Crystal	Space group	System	expt.	Functional	Result
IrCrFeO₆	P-31c, no. 163	-	-	r2SCAN+U	enthalpy of formation -1.45 eV/atom
Y5Bi3S	P63/mcm	-	-	r2SCAN+rVV10	3p-projected electron count per S site in the occupied bands 4.7; mean energy of the filled sulfur 3p states measured from the Fermi level -4.97 eV
AgNiCa₂	Amm2, no. 38	-	-	DFT (r2SCAN)	volume 24.1 Å³ per atom
Al₃Fe₅B₂	P4/mbm, no. 127	-	-	DFT (r2SCAN)	volume scaling exponent of the magnetic moment 1.89; bulk modulus (K) 154 GPa
Cd2Si2AsP3	C2	-	-	DFT (r2SCAN)	equilibrium volume at 300 K 22.03 Å³ per atom; density ρ at T = 300 K 4.23 g cm⁻³; static bulk modulus B0 79 GPa
InTi₂Hf₂	Pmmm, no. 47	-1% (001) biaxial strain	-	PET-OMAD-S (machine-learned potential)	volume 19.3 Å³ per atom
PbS₃	P2₁/m, no. 11	-	-	r2SCAN+rVV10	enthalpy of formation -0.25 eV/atom
In₂S₃	C2/m, no. 12	-	In2S3 (I41/amd): bulk modulus = 57 GPa (powder, 300 K, synchrotron X-ray diffraction in a diamond anvil cell)	DFT (r2SCAN)	B0 61 GPa
MoNb₃O₈	Cm, no. 8	-	-	DFT (r2SCAN)	Mo local moment 1.25 Bohr magnetons
Si₃Se₄	Pbam, no. 55	-	-	hybrid DFT (HSE06)	computed VBM–CBM gap 0.00 eV
VCe₂O₂Se₂	C2/m, no. 12	-	-	DFT (r2SCAN)	magnetization 0.43 T
spinel Ga₂ZnO₄	-	-	-	BEEF-vdW	electron effective mass m* 0.23 m_e